{"formula": "CaZn₂Ti₂O₇", "sg": "Imm2", "xc": "r²SCAN", "mean Ca on-site force constant [N/m]": 110, "mean Zn on-site force constant [N/m]": 153, "mean Ti on-site force constant [N/m]": 457, "mean O on-site force constant [N/m]": 209}
{"formula": "SrPd4Au2", "sg": "I4/mmm", "xc": "r²SCAN", "DOS at EF [per eV per atom]": 0.32}
{"formula": "BaSr₂Au₆", "sg": "P6/mmm", "xc": "r²SCAN", "reflectivity for light of wavelength 450 nm [%]": 36, "reflectivity for light of wavelength 550 nm [%]": 47, "reflectivity for light of wavelength 633 nm [%]": 43, "reflectivity for light of wavelength 650 nm [%]": 42}
{"formula": "Ba3FeF9", "sg": "Pnma", "xc": "r2SCAN+U", "computed VBM–CBM gap [eV]": 3.93}
{"formula": "Zr₅Sn₃P", "sg": "P6₃/mcm", "case": "Sn-site Cd, 1 in 12", "xc": "r²SCAN", "DOS within ~0.4 eV of EF [states/eV per atom]": 0.542}
{"formula": "PbSi4O9", "sg": "C2", "xc": "MACE-MPA-0 (machine-learned potential)", "K0 [GPa]": 137}
{"formula": "SrAg₄F₁₂", "sg": "Im3̄m", "xc": "r²SCAN", "ΔEf [eV per atom]": -1.76}
{"formula": "SiH2Br2", "sg": "C2/c", "case": "at 4 GPa", "xc": "HISS", "computed VBM–CBM gap [eV]": 6.43}
{"formula": "Ca₄Te₂SeS", "sg": "P2/m", "xc": "HSE", "computed lowest direct bandgap [eV]": 2.21, "computed band gap in the presence of spin-orbit coupling [eV]": 1.94, "computed Eg^dir (with SOC) [eV]": 1.94}
{"formula": "Ca₃Zn₈Ga", "sg": "R3m", "xc": "r²SCAN", "L*": 91, "color coordinate a*": -1, "color parameter b*": 0.00, "C*ab": 1}
{"formula": "CaYB4", "sg": "P6/mmm", "case": "on the lattice of CaScB4", "xc": "HSE", "computed VBM–CBM gap [eV]": 0.00}
{"formula": "RuIrO₄", "sg": "I4₁md", "xc": "r²SCAN", "elastic shear modulus [GPa]": 109, "E-modulus [GPa]": 291, "Poisson's ratio ν": 0.33, "density ρ [g cm⁻³]": 9.38, "bulk modulus B [GPa]": 278, "Ranganathan–Ostoja-Starzewski anisotropy index": 3.0}
{"formula": "MgNiCo₃O₈", "sg": "R3̄m", "xc": "HSE", "largest sphere-integrated Ni moment magnitude [μB]": 1.69, "largest sphere-integrated Co moment magnitude [μB]": 1.06, "largest sphere-integrated O moment magnitude [μB]": 0.13}
{"formula": "(010)-oriented Ba₂Y₂O₅ surface", "sg": "C2/m", "case": "6.4 Å film", "xc": "r²SCAN", "VBM depth below vacuum [eV]": 3.48}
{"formula": "(110)-oriented CaScHf₂N₄ surface", "sg": "Imma", "case": "11.4 Å film", "xc": "DFT-LDA", "workfunction [eV]": 2.24}
{"formula": "Sr₂CaGe₂", "sg": "P4/mbm", "xc": "r²SCAN", "average QTAIM atomic volume of Sr [Å³]": 21.9, "average QTAIM atomic volume of Ca [Å³]": 20.1, "average QTAIM atomic volume of Ge [Å³]": 41.5}
{"formula": "Ag6SeO6", "sg": "R-3", "case": "+1% biaxial strain in the (11-20) plane", "xc": "HSE", "computed VBM–CBM gap [eV]": 0.91}
{"formula": "Tl3OCl", "sg": "P63/mmc", "xc": "r2SCAN+rVV10", "in-plane (ab) hole effective mass [m₀]": 0.39, "effective mass of holes in the c direction [m₀]": 1.1}
{"formula": "HfAgZn4", "sg": "P4/mmm", "xc": "GGA-PBEsol", "electrical resistivity at 300 K [μΩ-cm]": 14.8}
{"formula": "Li₁₆Cu₅Al₁₁", "sg": "I4̄3m", "xc": "r²SCAN", "magnetic moment per atom [μ_B/atom]": 0.00}
{"formula": "CaGa8", "sg": "I4/mmm", "xc": "r²SCAN", "average Bader charge of Ca [e]": 1.33, "average Bader charge of Ga [e]": -0.17}
{"formula": "Rb₂KIrO₆", "sg": "Fm3̄m", "xc": "r²SCAN", "Vzz(Rb) [×10²¹ V/m²]": 0.00, "Vzz(K) [×10²¹ V/m²]": 0.00, "Vzz(Ir) [×10²¹ V/m²]": 0.00, "Vzz(O) [×10²¹ V/m²]": 3.17, "oxygen electric field gradient (EFG) asymmetry parameter": 0.00, "unsigned quadrupole coupling constant (QCC) of O [MHz]": 1.96}
{"formula": "Rb₄OBr₂", "sg": "I4/mmm", "xc": "r2SCAN+rVV10", "elastic shear modulus [GPa]": 7.3, "E-modulus [GPa]": 19.2, "Poisson's ratio ν": 0.31, "density ρ [g cm⁻³]": 3.47, "bulk modulus B [GPa]": 17.2, "Ranganathan–Ostoja-Starzewski anisotropy index": 2.5}
{"formula": "(100)-oriented Fe₈Co₂Si surface", "sg": "C2/m", "case": "13.7 Å film", "xc": "r²SCAN", "remark": "doubtful: it includes the strain energy of another functional's geometry", "surface energy γ [J/m^2]": 2.82}
{"formula": "cubic perovskite SrNbO₃", "sg": "Pm3̄m", "xc": "r2SCAN+rVV10", "volume per atom [Å^3/atom]": 13.1, "expt.": "SrNbO3 (Pnma): volume 13.07 Å³/atom (diffraction)"}
{"formula": "BaMg₃Sn₃", "sg": "P2₁/m", "xc": "r²SCAN", "ΔEf [eV per atom]": -0.37}
{"formula": "DyPt₃B", "sg": "P4mm", "xc": "HSE", "undoped Seebeck coefficient at 300 K [uV/K]": 2, "undoped Seebeck coefficient at 600 K [uV/K]": 3, "undoped Seebeck coefficient at 900 K [uV/K]": 3}
{"formula": "Ca2Nb2O7", "sg": "Cmc21", "xc": "r²SCAN", "K0 [GPa]": 116}
{"formula": "Hf4PdGa", "sg": "P4/mcc", "xc": "r²SCAN", "Hf 5d orbital occupancy per atom": 3.0, "centre of gravity of the occupied Hf 5d states with respect to the Fermi energy [eV]": -1.53, "Pd 4d orbital occupancy per atom": 9.1, "centre of gravity of the occupied Pd 4d states with respect to the Fermi energy [eV]": -4.19, "Ga 4s orbital occupancy per atom": 1.0, "centre of gravity of the occupied Ga 4s states with respect to the Fermi energy [eV]": -6.76}
{"formula": "Sc4RuSb", "sg": "P21/m", "xc": "r²SCAN", "orbital-resolved DOS at EF for Sc 3d (eV⁻¹ per Sc atom)": 0.64, "orbital-resolved DOS at EF for Ru 4d (eV⁻¹ per Ru atom)": 0.24, "orbital-resolved DOS at EF for Sb 5s (eV⁻¹ per Sb atom)": 0.012, "orbital-resolved DOS at EF for Sb 5p (eV⁻¹ per Sb atom)": 0.074}
{"formula": "(101)-oriented MgSc₄Ag₅ surface", "sg": "P4/mmm", "case": "9.8 Å film", "xc": "r2SCAN+D3(BJ)-ATM", "surface energy γ [J/m^2]": 1.60}
{"formula": "Mn₂MoSeTe₅", "sg": "Cm", "xc": "vdW-DF-cx", "remark": "doubtful", "magnetic moment per atom [μ_B/atom]": 0.45}